DFT results

According to r2SCAN, SrLa2B18 (space group P4/mmm) has a shear modulus of 134 GPa, a Young's modulus of 320 GPa, a Poisson ratio of 0.19, a density of 4.30 g/cm³, a hydrostatic bulk modulus of 172 GPa and a universal anisotropy index of 1.0.

According to optB86b-vdW, Cu2CoBaO4 (space group P4/mmm) (in the SrCoCu2O4 lattice) has a net moment of 0.22 μB per atom.

According to r2SCAN+rVV10, Cu4SrAs2 (space group R-3m) has a volume of 16.6 Å³ per atom. In the lab, it shows a volume of 17.08 Å³/atom (diffraction).

At the r2SCAN+D4 level, Au2Rb5CsBr4 (space group C2/m) (-1.5% (001) biaxial strain, out-of-plane dimension fixed) shows a lowest optical phonon at the zone centre (negative if imaginary) of 32.35 cm⁻¹, a mean electronic relative permittivity of 2.857 and a long-wavelength refractive index (mean over directions) of 1.690.

According to HSE06, interstitial H next to interstitial H in cubic Y2O3 (space group Ia-3) has a binding energy (positive if they attract) (H_i(+1) + H_i(+1) → H_i–H_i(+2)) of -0.24 eV, a binding energy (positive if they attract) (H_i(-1) + H_i(+1) → H_i–H_i(0)) of 0.41 eV and a binding energy (positive if they attract) (H_i(-1) + H_i(-1) → H_i–H_i(-2)) of -0.32 eV.

At the r2SCAN level, Sc4Ru2CuGa (space group R-3m) shows a resistivity times mean free path along worst axis of 14.7 ×10⁻¹⁶ Ω m².

According to r2SCAN + spin-orbit coupling, holes in AlGaO3 (space group Pna2_1) (remark: The holes are so heavy that they may hop rather than move in bands, which the calculation assumes) has a Seebeck coefficient at 600 K (doping 1e+18 per cm³) of 834 μV/K, a Seebeck coefficient at 600 K (doping 1e+19 per cm³) of 636 μV/K, a Seebeck coefficient at 600 K (doping 1e+20 per cm³) of 438 μV/K and a Seebeck coefficient at 600 K (doping 1e+21 per cm³) of 238 μV/K.

At the r2SCAN+rVV10 level, UAg2Rb2S4 (space group C2/m) shows a sizes of spin moments (with spin-orbit coupling, U) of 1.79 μB and a net spin moment (with spin-orbit coupling) of 1.87 μB per formula unit.

At the r2SCAN + spin-orbit coupling level, electrons in RbReO4 (space group I41/a) shows a highest power factor over relaxation time (300 K) of 5.7 ×10¹⁰ W/(m K² s), a highest power factor over relaxation time (600 K) of 10 ×10¹⁰ W/(m K² s) and a highest power factor over relaxation time (900 K) of 11 ×10¹⁰ W/(m K² s).

At the G0W0 with spin-orbit coupling level, OsSbTe (space group P2_1/c) shows a calculated band gap of 1.16 eV.

According to r2SCAN, VMnO4 (space group Imma) has a bulk modulus of 127 GPa.

At the r2SCAN+rVV10 level, the (100) surface plane of NaNbO3 (sodium niobate) (space group Pmc2_1) shows a surface ionization energy of 5.52 eV.